Computed values

CuUNS in P4/nmm, no. 129 by r2SCAN (remark: the crystal is unstable) -> negative of the reaction energy with ice 1.33 eV per molecule
In in I4/mmm, +1.5% biaxial strain in the (001) plane by LDA -> mean density of states in a window of roughly ±0.2 eV centred on EF 0.453 states/eV per atom, mean carrier speed at the Fermi energy 14.74 10⁵ m/s, isotropically averaged Drude plasma energy 10.43 eV, intraband plasma energy for polarisation parallel to the basal plane 10.53 eV, c-axis Drude plasma frequency 10.22 eV, orientation-averaged ρλ product 7.187 10⁻¹⁶ Ω m²; vs experimental value: unstrained In (I4/mmm): plasma energy 10.9 eV (unrestricted Drude plus two-Lorentz fit)
BiMnO3 in P21/c by r2SCAN+U -> crystallographic density Dx 8.51 g/cm^3, E_hull (compound itself excluded from the hull) 34 meV atom⁻¹; vs experimental value: BiMnO3 (perovskite): density 8.43 g/cm³ (from unit-cell volume)
NaAuTe2 in P4/mbm, no. 127 by r2SCAN -> high-frequency dielectric constant 12.09
HfZrS2 in P-6m2, no. 187, spin polarisation off by r2SCAN -> crystallographic density Dx 7.91 g/cm^3, energy of cohesion 6.27 eV per atom, D(EF) 0.06 per eV per atom
AgPbMgF5 in C2/c by the Bethe-Salpeter equation (on r2SCAN's bands) -> lowest singlet exciton binding energy from the Bethe–Salpeter equation 1.394 eV, first bright exciton energy above S1 833 meV, energy difference ΔE between the first non-dark singlet state and the lowest singlet state 0.000 meV, total oscillator strength per unit volume of the lowest-energy bright exciton 0.15 per nm³, lowest bright exciton oscillator strength for optimally polarised light 0.5 per nm³, singlet–triplet energy gap ΔEST 500.3 meV
NaV2O5 in Pmmn, no. 59 by r2SCAN+rVV10 -> largest local moment 0.35 Bohr magnetons, saturation magnetization 0.00 T, energy advantage of parallel spin alignment over the best alternative arrangement -14 meV per magnetic atom
LuCoSn in Pnma, no. 62 by PBEsol+DMFT at 600 K with a fixed double counting -> DMFT magnetic-ion character of the band-edge states (lesser of the two edge values, 0 if there is no gap or a broad band defines it) 0.0 %